Calculations on CSb2Sc2Y2 in I4/mmm, No. 139 with r2SCAN yield a net magnetic moment μ of 0.18 μB per atom.

With r2SCAN+rVV10, we obtain for Cu5Ge2Te7 in C2 a ρλ along the worst axis of 52.4 ×10⁻¹⁶ Ω m².

With r2SCAN with HSE06 band edges, we obtain for the crystalline IrPt–a-Al2O3 interface (remark: a learned potential made the glass; doubtful) a barrier height ΦBp of 3.068 eV.

Calculations on AgAlCu in C2/m, No. 12 with r2SCAN yield an EFG tensor eigenvalue Vzz for Cu of -2.64 ×10²¹ V/m², an asymmetry parameter η of the Cu EFG tensor of 0.53, an unsigned quadrupole coupling constant (QCC) of Cu of 14.1 MHz, a highest zero-field quadrupole resonance frequency of the Cu nuclei of 7.35 MHz, an EFG tensor eigenvalue Vzz for Ag of -1.58 ×10²¹ V/m² and an asymmetry parameter η of the Ag EFG tensor of 0.90.

With PBEsol, we obtain for Cu2PbS2Se2Zn in Fmm2, No. 42 a frequency of the lowest Γ-point optical mode (negative values denote imaginary frequencies) of 57.99 cm⁻¹.

With r2SCAN, we obtain for Co5Ni4 in I4/mmm, No. 139 a computed band gap Eg of 0.00 eV.

Calculations on orthorhombic germanium(II) sulfide (600 K) with r2SCAN+rVV10 yield a median vg (heat carriers, lowest-κ direction) of 1.5 km/s and a median τ of heat-carrying phonons along the direction of lowest κ of 11 ps.

Calculations on D03 triiron aluminide with HSE06 yield a spin magnetic moment of Fe of 3.20 Bohr magnetons. In experiments on it, the ordered moment is 1.46 μB (for Fe, Fe II site, average).

With r2SCAN+D4, we obtain for cubic boron monophosphide a ΔEf of -0.50 eV atom⁻¹. Experiment gives it a formation enthalpy of -115.5 kJ/mol (298 K, fluorine combustion calorimetry).

With r2SCAN, we obtain for Dy2K3O6Pm in C2/m, No. 12 (remark: 4f levels left out) a formation energy relative to the convex hull of 4 meV atom⁻¹ and a mass density of 5.75 g/cm3.

Calculations on AuGaS2 in P42/m, No. 84 (constrained to the AuAlS2 lattice) with r2SCAN+rVV10 yield a computed band gap Eg of 2.91 eV.

Calculations on FeSi3Zr3 in C2/m, No. 12 with r2SCAN yield a stiffness matrix element C11 of 276 GPa, a stiffness matrix element C12 of 116 GPa, a stiffness matrix element C13 of 50.5 GPa, a stiffness matrix element C22 of 227 GPa, a stiffness matrix element C23 of 101 GPa and a stiffness matrix element C33 of 288 GPa.

Calculations on FrHS2O7 in P-1 with r2SCAN yield a V/N of 16.8 Å3/atom.

Calculations on Pd3RhZr8 in P4/mmm, No. 123 with r2SCAN yield a reflectivity at 450 nm of 59 %, a reflectivity at 550 nm of 61 %, a reflectivity at 633 nm of 62 % and a reflectivity at 650 nm of 63 %.

With r2SCAN+rVV10, we obtain for AuAsTe2 in P4/mmm a N(EF) of 0.45 per eV per atom.

Calculations on C8H8BrNO2 in P21, No. 4 with r2SCAN+rVV10 yield a stiffness matrix element C11 of 15.3 GPa, a stiffness matrix element C12 of 7.4 GPa, a stiffness matrix element C13 of 6.6 GPa, a stiffness matrix element C22 of 26.3 GPa, a stiffness matrix element C23 of 11.9 GPa and a stiffness matrix element C33 of 26.1 GPa.